DFT results

1. SnHfS$_3$ in Pnma, Hf$_\text{i}$: r2SCAN+rVV10 with HSE06 band edges (remark: further charges may be stable) 0–0 transition energy for electron capture starting from charge state +4 0.85 eV, Franck–Condon relaxation energy on electron trapping by the +4 charge state 0.28 eV, ⟨ħω⟩ (e⁻ capture, initial q = +4) 22 meV, Huang–Rhys factor S (lower bound, electron capture, q = +4) 12.6, classical barrier for nonradiative electron capture in the +4 charge state 0.29 eV, luminescence band maximum for radiative capture of an electron by the defect with charge +4 0.57 eV
2. AlCu$_2$BS$_4$ in I$\bar{4}$: r²SCAN elastic tensor component C$_{16}$ 0.4 GPa
3. Ta5VC6 in C2/m, compare: elements: LDA volume V calculated within the local density approximation (LDA) 10.45 Å3/atom, formation energy in the local density approximation -0.643 eV atom⁻¹, highest LDA on-site magnetic moment 0.00 Bohr magnetons
4. ZrHf$_3$CN$_3$ in Pm$\bar{3}$m: SevenNet-l3i5 (machine-learned potential) ΔE$_f$ -1.63 eV atom⁻¹
5. thortveitite (Sc$_2$Si$_2$O$_7$) in C2/m, temperature: 300: HSE06 HSE06 BTE lattice thermal conductivity κ$_L$ in the best-conducting direction at room temperature 11.13 W/(m·K), orientation-averaged phonon thermal conductivity at room temperature excluding phonon-isotope scattering (BTE with the HSE06 hybrid functional) 10.12 W/(m·K), four-phonon scattering rate normalized to the total rate for heat-carrying phonons at room temperature (BTE at the HSE06 level) 14.4 %, thermal-conductivity-weighted median phonon mean free path at room temperature from HSE06 BTE calculations 45.6 nm, κ$_L$ along a at room temperature (HSE06, BTE) 10.16 W/(m·K), lattice thermal conductivity along the b axis at room temperature from the Boltzmann transport equation with HSE06 9.06 W/(m·K); vs expt.: thermal conductivity 9.3 W/(m K) (polycrystal, 295 K, steady-state thermoreflectance)
6. RuVAs in P$\bar{6}$2m, double counting: fixed, bands: pbesol, kelvin: 600: PBEsol+DMFT at 600 K with a fixed double counting, paramagnetic DMFT spectral gap in the paramagnetic state 0.0 eV, ratio of the DMFT effective mass to the band mass 2.54, γ per formula unit (DMFT) 42.6 mJ/(mol K²), maximum persistent local magnetic moment along one axis in the paramagnetic state (DMFT) 1.38 Bohr magnetons, largest equal-time local moment along one axis in DMFT 2.28 Bohr magnetons
7. ordered Ga$_{0.8}$Al$_{0.2}$As in I$\bar{4}$, +1% biaxial strain in the (001) plane: r²SCAN hole eff. mass (directional harmonic avg.) 0.151 m0, energy difference ΔE with respect to the unstrained lattice 1.621 meV per atom, mean in-plane stress σ$_∥$ (positive = tensile) 1.199 GPa
8. Cu$_3$Ag$_5$HP$_4$O$_{16}$ in C2/c: r2SCAN+U Curie–Weiss temperature -15 K
9. KAlGeO4 in I-4: r2SCAN+D3(BJ)-ATM (remark: without LO-TO splitting) maximum zone-center phonon frequency (no LO-TO splitting) 937 1/cm
10. GaIrNiLa$_2$ in P4/nmm: r²SCAN ρλ along the worst axis 46.4 ×10⁻¹⁶ Ω m²
11. Mg2SiO4 in I-42d: r²SCAN largest thickness-shear coupling k² 16.1 %, maximum e$_{31}$,f 1.24 C m⁻², energy-harvesting figure of merit FOM_max 19.0 GPa
12. Pa$_3$N$_4$Se in P4/mmm: HSE06 size of the largest magnetic moment inside any protactinium atomic sphere 0.25 Bohr magnetons
13. IrRhV in Cmcm: r²SCAN interband ε$_2$ averaged over 800–2500 nm 71
14. Sn$_2$InBi$_3$Se$_8$ in C2/m: r2SCAN with spin–orbit coupling (remark: The undoped crystal's own electrons and holes change the coefficient by 10 μV/K or more up to 10²⁰ per cm³ at 300 K, up to 10²⁰ at 600 K and up to 10²¹ at 900 K, and the second set's often at heavier doping and lower temperature too. Those values, of which some even have their sign reversed, hang on the gap, and on giving electrons and holes the same relaxation time. r2SCAN usually makes a gap too narrow. HSE06 gives these bands a gap of 0.08 eV) conductivity-to-relaxation-time ratio (undoped, most conductive direction, 300 K) 2.4 ×10¹⁸ per Ω m s, conductivity-to-relaxation-time ratio (undoped, most conductive direction, 600 K) 7.3 ×10¹⁸ per Ω m s, conductivity-to-relaxation-time ratio (undoped, most conductive direction, 900 K) 13 ×10¹⁸ per Ω m s, undoped σ/τ along the second-best conducting axis at room temperature 1.4 ×10¹⁸ per Ω m s, undoped σ/τ along the second-best conducting axis at 600 K 4.0 ×10¹⁸ per Ω m s, undoped σ/τ along the second-best conducting axis at 900 K 6.4 ×10¹⁸ per Ω m s
15. K3NpSb2Se6 in C2/m, 121Sb Mössbauer spectrum: r2SCAN+rVV10 δ(Sb) relative to InSb -8.36 mm/s, Mössbauer quadrupole coupling of antimony 0.97 mm/s, electric field gradient V$_{zz}$ at Sb -2.21 ×10²¹ V/m², asymmetry parameter η of the Sb EFG tensor 0.00
16. IrNiBaSi$_2$ in I$\bar{4}$m2: SCAN+rVV10 ΔE$_f$ -0.67 eV atom⁻¹
17. amorphous Ge31Sb14Se55: r2SCAN+rVV10 (remark: a learned potential made the glass; this method failed its lab check; its conductivities tend to be low) k$_{AF}$ (T = 300 K) 0.180 W/(m·K), thermal diffusivity α at room temperature 0.129 mm²/s
18. TiZn$_2$ON$_2$ in Cmc2$_1$: r²SCAN ΔE$_f$ -1.24 eV atom⁻¹
19. Li$_2$B$_4$O$_7$ in I4$_1$cd: r2SCAN, Reuss's bound, as under hydrostatic pressure bulk modulus K 38 GPa
20. CuCaRbF$_6$ in Imma: r2SCAN shifted to the HSE06 gap photon energy hν at the 1 per micron onset of direct absorption 3.60 eV, theoretical absorption onset relative to the band gap 0.01 eV, photon energy hν at the 10 per micron onset of direct absorption 4.21 eV, α$_{direct}$ at λ = 589 nm 0.00 per μm, ideal solar cell efficiency for a 0.5 μm thick absorber with direct absorption only 0.8 %
21. C$_{14}$H$_8$Cl$_2$N$_2$O in P$\bar{1}$: r2SCAN+rVV10 d$_{NN}$(C–H) 1.08 Å, d$_{NN}$(C–N) 1.30 Å, d$_{NN}$(C–O) 1.34 Å, shortest C–C distance 1.38 Å, d$_{NN}$(C–Cl) 1.73 Å
22. α-Al$_2$O$_3$ in R$\bar{3}$c, Rh$_\text{Al}$: HSE06 300 K emission peak width (FWHM) for capture of a VBM hole by the -1 charge state 0.86 eV
23. La2Ta2O5Se2 in I4/mmm: r²SCAN La 5d partial density of states at the Fermi level per eV per La atom 0.20, La 4f partial density of states at the Fermi level per eV per La atom 0.16, Ta 5d partial density of states at the Fermi level per eV per Ta atom 0.99, O 2p partial density of states at the Fermi level per eV per O atom 0.051, Se 4p partial density of states at the Fermi level per eV per Se atom 0.034
24. Cu$_2$Ba$_2$SeSF$_2$ in P4mm: r²SCAN rms atomic displacement of barium per Cartesian direction at 0 K 0.038 Å, rms atomic displacement of copper per Cartesian direction at 0 K 0.063 Å, rms atomic displacement of selenium per Cartesian direction at 0 K 0.044 Å, rms atomic displacement of sulfur per Cartesian direction at 0 K 0.055 Å, rms atomic displacement of fluorine per Cartesian direction at 0 K 0.064 Å
25. BaP3 in C2/m: r2SCAN+rVV10 net magnetic moment μ 0.00 Bohr magnetons per atom
26. PdNiLa$_2$Si$_4$ in Amm2: r²SCAN ρλ along the worst axis 26.8 ×10⁻¹⁶ Ω m²
27. Ca$_2$(C$_2$O$_4$)Cl$_2$·2H$_2$O in C2/m, mobile electrons: HSE06 with spin–orbit coupling S (900 K, doping 1e+18 cm⁻³) -770 μV K⁻¹, S (900 K, doping 1e+19 cm⁻³) -571 μV K⁻¹, S (900 K, doping 1e+20 cm⁻³) -373 μV K⁻¹, S (900 K, doping 1e+21 cm⁻³) -172 μV K⁻¹
28. VZr$_{15}$O$_{32}$ in P1: r2SCAN+U, with HSE06's ε∞ max. Gamma-point phonon frequency (incl. LO/TO splitting) 820 1/cm, static birefringence Δn(0) 0.593
29. Nb$_4$CsCl$_{11}$ in Pmma: r²SCAN formation energy relative to the convex hull 0.0 meV per atom, cohesive energy E$_c$ 4.22 eV atom⁻¹, density 3.79 g/cm^3
30. Ta2SnO6 in C2/m, (110) surface, 10.6 Å film: HISS theoretical direct band gap 4.205 eV
31. Ga$_2$Zn in I4/mmm: r²SCAN mean atomic volume 16.6 Å3/atom
32. BiAcCs$_2$S$_4$ in P2/m: r2SCAN+rVV10 shifted to the HSE06 gap refractive index in the long-wavelength limit 2.39, ε$_∞$ 5.71, refractive index at 589 nm 2.57, optical birefringence (λ → ∞) 0.154, optical anisotropy Δn (589 nm) 0.223, photon energy hν at the 1 per micron onset of direct absorption 2.99 eV